Simulation summary

HSE06+SOC predicts that electrons in Zn4B6O13 [I-43m] has a maximum S²σ/τ at room temperature of 3.2 ×10¹⁰ W/(m K² s), a maximum S²σ/τ at 600 K of 8.5 ×10¹⁰ W/(m K² s) and a maximum S²σ/τ at 900 K of 14 ×10¹⁰ W/(m K² s).
r2SCAN gives ScGeTe [No. 129] a 450 nm reflectance of 45 %, a 550 nm reflectance of 41 %, a 633 nm reflectance of 40 % and a 650 nm reflectance of 41 %.
r2SCAN+rVV10 gives GaIrS3 [P21/m] an elastic stiffness constant C11 of 130 GPa, an elastic stiffness constant C12 of 46.2 GPa, an elastic stiffness constant C13 of 21.5 GPa, an elastic stiffness constant C22 of 175 GPa, an elastic stiffness constant C23 of 17.7 GPa and an elastic stiffness constant C33 of 40.3 GPa.
r2SCAN predicts that RbAg(SO4)2 [No. 12] has a conduction-band effective mass of 2.70 m0.
r2SCAN predicts that barium oxide [No. 136] has a lowest q = 0 optical phonon frequency ν_opt (minus sign if imaginary) of 28.55 1/cm.
r2SCAN gives MgPt7Sn2P2 [No. 139] a DOS at the Fermi level of 0.49 per eV per atom.
LDA gives MgRuNiAl [No. 216] a heat of formation of -0.37 eV atom⁻¹.
r2SCAN+U+rVV10 predicts that Rb2CuBr4 [No. 123] has an avg. Bader charge (Rb) of 0.85 e, an avg. Bader charge (Cu) of 0.76 e and an avg. Bader charge (Br) of -0.61 e.
r2SCAN predicts that CuMn2GeS4 [I-42m] has a CIE L* of 55, an a* (CIELAB colour) of 6, a b* (CIELAB color) of -5 and a CIE 1976 a,b chroma of 8.
r2SCAN predicts that SrAu4Al2 [No. 139] has a magnitude of e²qQ/h at the Al site of 1.51 MHz and a highest zero-field quadrupole resonance frequency of the Al nuclei of 0.452 MHz.
HSE06+SOC predicts that silver orthophosphate [No. 121] has an undoped Seebeck coefficient at 900 K in the density-of-states scattering model of -915 uV/K.
r2SCAN gives Ti2Mo4Ga3C3 [No. 15] a DOS at the Fermi level of 0.44 per eV per atom.
revPBE gives Sr3Ga3TaSi2O14 [P321] a heat of formation of -2.52 eV atom⁻¹.
r2SCAN+rVV10 gives an aluminate sodalite Sr4Al6O12Se(321) slab (remark: may be polar) a surface formation energy of 1.42 J/m2.
HSE06+SOC gives p-type conduction in lithium cesium sulfate [No. 62] an absolute Seebeck coefficient S(T = 300 K) at doping level N = 1e+18 cm⁻³ of 711 uV/K, an absolute Seebeck coefficient S(T = 300 K) at doping level N = 1e+19 cm⁻³ of 513 uV/K, an absolute Seebeck coefficient S(T = 300 K) at doping level N = 1e+20 cm⁻³ of 315 uV/K and an absolute Seebeck coefficient S(T = 300 K) at doping level N = 1e+21 cm⁻³ of 130 uV/K.
HSE06 predicts that the (100) surface of La2CuSbS5 [Ima2] (ending in half a plane of S over LaCu, from the bulk band edges) has a valence band maximum below the vacuum level of 6.64 eV.
phonons alone in r2SCAN, at 300 K gives YNiGe2 [Cmcm] an electron mean free path at room temperature of 6.1 nm and a resistivity due to electron-phonon scattering at room temperature of 26.03 uOhm cm.
r2SCAN predicts that Hf2Al4C5 [R-3m] has a heat of formation of -0.53 eV atom⁻¹.
r2SCAN+SOC gives Pd5Cu [No. 12] a spin contribution to the magnetization of 0.21 T.
HSE06 gives K2NiF4-type Rb2ZnF4 [I4/mmm] a heat of formation of -2.72 eV atom⁻¹.
r2SCAN gives Ta5NbPt2 [No. 115] an electric field gradient V_zz at Nb of 8.51 ×10²¹ V/m², a (V_xx − V_yy)/V_zz at the Nb site of 0.00, a magnitude of e²qQ/h at the Nb site of 65.8 MHz and a highest zero-field quadrupole resonance frequency of the Nb nuclei of 11.0 MHz.
r2SCAN predicts that HfAg2Zn3 [No. 123] has a mean Bader atomic volume of hafnium of 16.6 Å³, a mean Bader atomic volume of silver of 18.0 Å³ and a mean Bader atomic volume of zinc of 15.0 Å³.
In experiments on CsCdCl3 (6-layer polytype, P63/mmc), the formation enthalpy is -873 kJ/mol (powder, 298.1 K, solution calorimetry). PET-OMAD-S (machine-learned potential) predicts that cubic cesium cadmium chloride [No. 221] has a heat of formation of -1.53 eV atom⁻¹.
r2SCAN+SOC gives Ba6Ti5OS15 [No. 20] a valence-band spin splitting of 0.00 meV, a k-linear spin-splitting coefficient of the valence band of 0.09 eV Å and a spin splitting of the conduction band of 0.00 meV.